With r2SCAN meta-GGA, we obtain for BaYIn [P4/nmm, tetragonal] a volume of 39 Å³ per atom. With GFN1-xTB (tight binding), we obtain for Nb₁₅Co [Cmmm, orthorhombic] (+1.6% strain applied along the [010] axis) a volume of 19 Å³ per atom. With r2SCAN meta-GGA, we obtain for PdAuZn₂ [Fm3̄m, cubic] a volume of 15 Å³ per atom. With r2SCAN meta-GGA, we obtain for Sc₃Ru [Cmcm, orthorhombic] a volume of 21 Å³ per atom. With MACE-MPA-0 (machine-learned potential), we obtain for Ba₂CaSrNb₂O₉ [P3̄m1, trigonal] a volume of 16 Å³ per atom. When WO3 (P21/c) at ambient pressure is measured, the volume is 13.24 Å³/atom (diffraction). With r2SCAN meta-GGA, we obtain for beta-WO₃ [Pbcn, orthorhombic] (P = 12 GPa) a volume of 12 Å³ per atom. With r²SCAN+U, we obtain for Ca₃ScAlSi₃O₁₂ [Ia3̄, cubic] a volume of 11 Å³ per atom. Calculations on SnGeSi4 [Imm2] (at 1 GPa) with r2SCAN meta-GGA yield a volume of 22 Å³ per atom. In experiments on CdO (Fm-3m), the volume is 12.94 Å³/atom (diffraction). Calculations on CdO [R3m] with r2SCAN meta-GGA yield a volume of 16 Å³ per atom. With r²SCAN+rVV10, we obtain for K3NpCl7 [Cm] a volume of 31 Å³ per atom. With r2SCAN meta-GGA, we obtain for BaSrAuGe₂Si [Fmmm, orthorhombic] a volume of 26 Å³ per atom. With SCAN, we obtain for HfPdCdAl [F4̄3m, cubic] a volume of 17 Å³ per atom. Calculations on PdPtNi2GeTi [P4mm] with MACE-MPA-0 (machine-learned potential) yield a volume of 14 Å³ per atom. With r2SCAN meta-GGA, we obtain for Nb6VMo5 [Immm] a volume of 17 Å³ per atom. Calculations on Y3Ni4 [Cmcm] with r2SCAN meta-GGA yield a volume of 18 Å³ per atom. With r2SCAN meta-GGA, we obtain for Al₈SiO₁₄ [Cm, monoclinic] a volume of 10 Å³ per atom. Calculations on BaCaZnS₃ [Cmcm, orthorhombic] with r2SCAN meta-GGA yield a volume of 25 Å³ per atom. Calculations on SnGeTe₃ [P3̄1m, trigonal] with r²SCAN+rVV10 yield a volume of 32 Å³ per atom. Experimentally, Ag2Se (P212121) has a volume of 19.86 Å³/atom (290 K, diffraction). Calculations on Ag₂Se [Pn3̄m, cubic] with SOGGA11 yield a volume of 37 Å³ per atom. Calculations on Tl₃WO₃F₃ [R3, rhombohedral] with HSE06 hybrid DFT (remark: doubtful: it relaxed to a cell whose proportions differ from the given one's by over 8%) yield a volume of 19 Å³ per atom. Calculations on Ba3In2Sn9 [Immm] with r2SCAN meta-GGA yield a volume of 32 Å³ per atom. With HSE06 hybrid DFT, we obtain for Pd₂AuSn [P4/mmm, tetragonal] (remark: doubtful: it relaxed to a cell whose proportions differ from the given one's by over 8%) a volume of 17 Å³ per atom. Calculations on Mg4Ag3In2 [C2/m] with r2SCAN meta-GGA yield a volume of 20 Å³ per atom. Calculations on CuMg₄V₂O₁₀ [C2/m, monoclinic] with HSE06 hybrid DFT yield a volume of 11 Å³ per atom. With DFT (PBEsol), we obtain for LuScZnIn [I4/mmm] (+3% biaxial strain in the (110) plane) a volume of 21 Å³ per atom. With DFT (PBEsol), we obtain for Ga₂NSb [Pmc2₁, orthorhombic] (+2.4% strain applied along the [100] axis) a volume of 19 Å³ per atom. Calculations on Au₂HfAl [Fm3̄m, cubic] with r²SCAN+rVV10 yield a volume of 18 Å³ per atom. Calculations on Rb₂Sb₂STe₃ [P1, triclinic] with AM05 yield a volume of 41 Å³ per atom. With DFT (PBEsol), we obtain for MgZn₅SeTe₅ [P3m1, trigonal] a volume of 28 Å³ per atom. With r2SCAN meta-GGA, we obtain for Pb₅Zn₂Se₃Te₄ [Imm2, orthorhombic] a volume of 30 Å³ per atom. With r²SCAN+rVV10, we obtain for C₁₁H₈F₇N₂O₃PS [Pc, monoclinic] a volume of 10 Å³ per atom. With HSE06 hybrid DFT, we obtain for Al3PAsSb [Cm] a volume of 24 Å³ per atom.